{"formula": "LiTiAl6", "sg": "Fm-3m", "xc": "DFT-r2SCAN", "volume [Å³/atom]": 15.6}
{"formula": "Ba8Cr3N8", "sg": "C2/m", "xc": "DFT-r2SCAN", "volume [Å³/atom]": 22.9}
{"formula": "RbK3Np2Te6", "sg": "C2/m", "xc": "r2SCAN+rVV10", "volume [Å³/atom]": 38.3}
{"formula": "BaGaIO6", "sg": "P312", "xc": "DFT-r2SCAN", "volume [Å³/atom]": 14.9}
{"formula": "V3C", "sg": "C2221", "xc": "DFT-r2SCAN", "volume [Å³/atom]": 11.6}
{"formula": "LiAgAl2S4", "sg": "Pc", "xc": "r2SCANh", "volume [Å³/atom]": 20.6}
{"formula": "CaZnSi", "sg": "Cmcm", "xc": "SG4", "volume [Å³/atom]": 20.4}
{"formula": "TaNiSi4", "sg": "R-3m", "xc": "PET-OMat-S (machine-learned potential)", "volume [Å³/atom]": 15.0}
{"formula": "RbSbV2O6", "sg": "I-42m", "xc": "SevenNet-0 (machine-learned potential)", "volume [Å³/atom]": 12.0}
{"formula": "La6YAl", "sg": "P4/mmm", "xc": "DFT-r2SCAN", "volume [Å³/atom]": 33.7}
{"formula": "Y3Au7Si4", "sg": "Immm", "xc": "DFT-r2SCAN", "volume [Å³/atom]": 18.6}
{"formula": "CuAgB2Se4", "sg": "I-4", "case": "+1% biaxial strain in the (001) plane", "xc": "DFT-r2SCAN", "volume [Å³/atom]": 18.2}
{"formula": "Mg2NCl (magnesium nitride chloride)", "sg": "R-3m", "xc": "r2SCAN+rVV10", "volume [Å³/atom]": 13.8}
{"formula": "Sn2Zn3Te5", "sg": "I-4m2", "xc": "DFT (LDA)", "volume [Å³/atom]": 32.5}
{"formula": "MgTa4Pt5", "sg": "P4/mmm", "xc": "DFT-r2SCAN", "volume [Å³/atom]": 16.0}
{"formula": "Fe0.25Mn0.75CoP", "sg": "Pnma", "case": "random mixed crystal", "xc": "DFT-r2SCAN", "volume [Å³/atom]": 11.2}
{"formula": "BiSeBr (bismuth selenobromide)", "sg": "P63mc", "xc": "rVV10", "volume [Å³/atom]": 32.2}
{"formula": "alpha-cristobalite silica", "sg": "P41212", "case": "uniaxial strain ε = +3% along [001]", "xc": "DFT-PBEsol", "volume [Å³/atom]": 15.4, "measured": "unstrained SiO2 (P41212): volume 14.40 Å³/atom (338 K, diffraction)"}
{"formula": "Ba2Bi2O7", "sg": "C2/m", "case": "-2.4% biaxial strain parallel to (010)", "xc": "DFT-PBEsol", "volume [Å³/atom]": 21.0}
{"formula": "CuInZrSe2S", "sg": "Cmcm", "xc": "DFT-r2SCAN", "volume [Å³/atom]": 22.4}
{"formula": "MgZnSeS", "sg": "P1", "case": "-1.2% biaxial strain parallel to (001)", "xc": "DFT (LDA)", "volume [Å³/atom]": 21.3}
{"formula": "CdRhF6", "sg": "R-3", "xc": "DFT-PBEsol", "volume [Å³/atom]": 13.8}
{"formula": "LaLiSTe", "sg": "R-3m", "case": "+1.5% biaxial strain in the (10-10) plane", "xc": "HSE12s", "volume [Å³/atom]": 28.1}
{"formula": "ZnHf2O5", "sg": "Cmcm", "xc": "DFT-HSE06", "volume [Å³/atom]": 13.4}
{"formula": "Hf2Ru5InB2", "sg": "P4/mbm", "xc": "DFT-r2SCAN", "volume [Å³/atom]": 13.8}
{"formula": "t-hafnium oxide", "case": "uniaxial strain ε = +3% along [001]", "xc": "DFT-r2SCAN", "volume [Å³/atom]": 11.2, "measured": "unstrained HfO2 (P21/c): volume 11.53 Å³/atom (diffraction)"}
{"formula": "Ra2GdCu2CoO7", "sg": "Pmmm", "xc": "r2SCAN+U", "volume [Å³/atom]": 14.1}
{"formula": "TlFe(CO3)2", "sg": "R-3", "xc": "r2SCAN+U", "volume [Å³/atom]": 13.0}
{"formula": "Ba2AlBiO6", "sg": "Fm-3m", "xc": "TM", "volume [Å³/atom]": 13.5}
{"formula": "KCaPO4", "sg": "P21/c", "xc": "BLYP", "volume [Å³/atom]": 17.8}
{"formula": "pyrope (Mg3Al2Si3O12)", "xc": "DFT-r2SCAN", "volume [Å³/atom]": 9.4, "measured": "volume 9.36 Å³/atom (30 K, diffraction)"}
{"formula": "CaPbGa4O8", "sg": "Imm2", "xc": "DFT-r2SCAN", "volume [Å³/atom]": 13.6}